Benchmark for rutile SnO2 (P42/mnm)

### Density
| source | value | notes |
|---|---|---|
| HSE06+D3 | 7.06 g/cm³ | calculated |
| B3LYP | 6.75 g/cm³ | calculated |
| rev-vdW-DF2 | 6.75 g/cm³ | calculated |
| hybrid DFT (HSE06) | 6.94 g/cm³ | calculated |
| r2SCAN+U | 6.9 g/cm³ | calculated |
| r2SCANh | 6.98 g/cm³ | calculated |
| HSEsol | 7.09 g/cm³ | calculated |
| r2SCAN+rVV10 | 6.95 g/cm³ | calculated |
| DFT (r2SCAN) | 6.9 g/cm³ | calculated |
| DFT (PBEsol) | 6.83 g/cm³ | calculated |
| DFT (LDA) | 6.993 g/cm³ | calculated |
| DFT (PBE) | 6.627 g/cm³ | calculated |
| expt. | 6.95 g/cm³ | 298 K |
| expt. | 7 g/cm³ | cassiterite, synthetic |
| expt. | 6.992 g/cm³ | cassiterite, tetragonal, X-ray |

### Mean speed of sound
| source | value | notes |
|---|---|---|
| DFT (r2SCAN) | 4.22 km/s | calculated |
| expt. | 4.184 km/s | polycrystal, ultrasonic |
| expt. | 4.252 km/s | single crystal, Voigt-Reuss-Hill average of ultrasonic elastic constants |

### Formation energy
| source | value | notes |
|---|---|---|
| r2SCAN+rVV10, corrected for spin-orbit coupling | -1.945 eV/atom | calculated |
| r2SCAN, corrected for spin-orbit coupling | -1.861 eV/atom | calculated |
| r2SCANh | -1.865 eV/atom | calculated |
| r2SCAN+D4 | -1.932 eV/atom | calculated |
| DFT (PBEsol) | -1.751 eV/atom | calculated |
| DFT (LDA) | -1.982 eV/atom | calculated |
| hybrid DFT (HSE06) | -1.685 eV/atom | calculated |
| DFT (r2SCAN) | -1.87 eV/atom | calculated |
| revPBE+D3 | -1.638 eV/atom | calculated |
| rSCAN | -1.972 eV/atom | calculated |
| SCAN+rVV10 | -1.938 eV/atom | calculated |
| DFT (PBE) | -1.615 eV/atom | calculated |
| vdW-DF3-opt2 | -1.819 eV/atom | calculated |
| PBE0 | -1.696 eV/atom | calculated |
| expt. | -577.63 kJ/mol, or -1.9956 eV/atom | formation enthalpy, tetragonal, 298 K |
| expt. | -580 kJ/mol, or -2 eV/atom | formation enthalpy, rutile |
| expt. | -138.8 kcal/mol, or -2.006 eV/atom | formation enthalpy, rutile |
| expt. | -570 kJ/mol, or -1.97 eV/atom | formation enthalpy |

### C66
| source | value | notes |
|---|---|---|
| r2SCAN+rVV10 | 210 GPa | calculated |
| r2SCANh | 212 GPa | calculated |
| HSEsol | 216 GPa | calculated |
| hybrid DFT (HSE06) | 206 GPa | calculated |
| r2SCAN+D4 | 209 GPa | calculated |
| HSE06+D3 | 218 GPa | calculated |
| DFT (r2SCAN) | 205 GPa | calculated |
| MS2 | 192 GPa | calculated |
| DFT (PBEsol) | 192 GPa | calculated |
| r2SCAN0 | 223 GPa | calculated |
| B3LYP | 194 GPa | calculated |
| PBE0 | 207 GPa | calculated |
| DFT (PBE) | 178 GPa | calculated |
| DFT (LDA) | 205 GPa | calculated |
| expt. | 207.4 GPa | single crystal |
| expt. | 207 GPa | single crystal, ultrasonic pulse superposition |

### Young's modulus
| source | value | notes |
|---|---|---|
| B3LYP | 249 GPa | calculated |
| AM05 | 213.8 GPa | calculated |
| DFT (PBE) | 216.6 GPa | calculated |
| DFT (PBEsol) | 228.2 GPa | calculated |
| DFT (r2SCAN) | 255 GPa | calculated |
| r2SCAN+rVV10 | 256 GPa | calculated |
| DFT (LDA) | 239.5 GPa | calculated |
| PBE0 | 262 GPa | calculated |
| r2SCAN+U | 255 GPa | calculated |
| r2SCANh | 266 GPa | calculated |
| PET-OMAD-S (machine-learned potential) | 132.3 GPa | calculated |
| hybrid DFT (HSE06) | 260 GPa | calculated |
| PBE+D3(BJ) | 220.7 GPa | calculated |
| SevenNet-0 (machine-learned potential) | 201.2 GPa | calculated |
| expt. | 263 GPa | 298 K |
| expt. | 230 GPa | typical, dense ceramic |

### Entropy at 300 K
| source | value | notes |
|---|---|---|
| DFT (PBEsol) | 55.2 J/(K mol SnO2) | calculated |
| DFT (r2SCAN) | 51.9 J/(K mol SnO2) | calculated |
| PET-OMAD-S (machine-learned potential) | 55.95 J/(K mol SnO2) | calculated |
| expt. | 49.04 J/(mol K) | standard entropy, 298.15 K |
| expt. | 49 J/(mol K) | standard entropy, tetragonal, 298.15 K |

### Highest zone-center phonon (calculated without LO-TO splitting)
| source | value | notes |
|---|---|---|
| PW91 | 701.8 cm⁻¹ | calculated |
| vdW-DF3-opt2 | 727 cm⁻¹ | calculated |
| DFT (PBE) | 706 cm⁻¹ | calculated |
| hybrid DFT (HSE06) | 775.8 cm⁻¹ | calculated |
| PET-OMat-S (machine-learned potential) | 704.1 cm⁻¹ | calculated |
| optB88-vdW | 714.8 cm⁻¹ | calculated |
| HSEsol | 792 cm⁻¹ | calculated |
| r2SCAN+D3(BJ) | 771.8 cm⁻¹ | calculated |
| DFT (PBEsol) | 733.3 cm⁻¹ | calculated |
| PET-OMAD, harmonic, on a structure that the potential relaxed and DFT didn't | 724 cm⁻¹ | calculated |
| DFT (r2SCAN) | 764 cm⁻¹ | calculated |
| PET-OMat-S+D3(BJ) (machine-learned potential) | 723.1 cm⁻¹ | calculated |
| PBE0 | 778 cm⁻¹ | calculated |
| DFT (LDA) | 749 cm⁻¹ | calculated |
| expt. | 773 cm⁻¹ | rutile (cassiterite), Raman |
| expt. | 776 cm⁻¹ | rutile, B2g Raman |

### Lattice constant a
| source | value | notes |
|---|---|---|
| revPBE | 4.862 Å | calculated |
| DFT (LDA) | 4.726 Å | calculated |
| PBE0 | 4.753 Å | calculated |
| SCAN | 4.756 Å | calculated |
| PBE+D3 | 4.794 Å | calculated |
| vdW-DF-cx | 4.773 Å | calculated |
| DFT (PBEsol) | 4.771 Å | calculated |
| r2SCAN+D3 | 4.747 Å | calculated |
| HSEsol | 4.719 Å | calculated |
| B3LYP | 4.801 Å | calculated |
| DFT (PBE) | 4.829 Å | calculated |
| revPBE+D3 | 4.793 Å | calculated |
| hybrid DFT (HSE06) | 4.755 Å | calculated |
| DFT (r2SCAN) | 4.763 Å | calculated |
| expt. | 4.761 Å | tetragonal, polycrystal, minority phase in sintered SnTe pellet, powder XRD Rietveld |
| expt. | 4.738 Å | rutile, 299 K, X-ray diffraction |
| expt. | 4.747 Å | tetragonal |

### Shear modulus
| source | value | notes |
|---|---|---|
| LDA+U | 74.71 GPa | calculated |
| PBE0 | 101 GPa | calculated |
| SG4 | 87.45 GPa | calculated |
| DFT (PBE) | 84.01 GPa | calculated |
| r2SCAN+rVV10 | 98 GPa | calculated |
| B3LYP | 97.1 GPa | calculated |
| DFT (LDA) | 91.6 GPa | calculated |
| hybrid DFT (HSE06) | 101 GPa | calculated |
| revPBE | 82.3 GPa | calculated |
| rev-vdW-DF2 | 86.1 GPa | calculated |
| rVV10 | 80.5 GPa | calculated |
| DFT (PBEsol) | 87.76 GPa | calculated |
| DFT (r2SCAN) | 98.85 GPa | calculated |
| LAK | 99.3 GPa | calculated |
| expt. | 101.8 GPa | single crystal, average of measured elastic constants |
| expt. | 101.7 GPa | - |

### Electronic dielectric constant
| source | value | notes |
|---|---|---|
| DFT (LDA) | 4.54 | calculated |
| PBE+D3 | 4.73 | calculated |
| DFT (PBE) | 4.85 | calculated |
| hybrid DFT (HSE06) | 3.91 | calculated |
| RPBE | 4.96 | calculated |
| DFT (r2SCAN) | 4.12 | calculated |
| DFT (PBEsol) | 4.7 | calculated |
| HSEsol | 3.88 | calculated |
| r2SCAN+rVV10 with independent particles and HSE06's gap | 3.74 | calculated |
| r2SCAN with spin-orbit coupling, by independent particles and with the shift to HSE06's gap, on the r2SCAN structure | 3.75 | calculated |
| r2SCAN with independent particles and HSE06's gap, on the r2SCAN structure | 3.75 | calculated |
| r2SCAN shifted to the HSE06 gap | 3.75 | calculated |
| HSE06+D3 | 3.84 | calculated |
| PBE0 | 3.87 | calculated |
| expt. | 4 | rutile |
| expt. | 4.1 | approximate value |
| expt. | 3.9 | rutile |
| expt. | 3.92 | rutile, low temperature |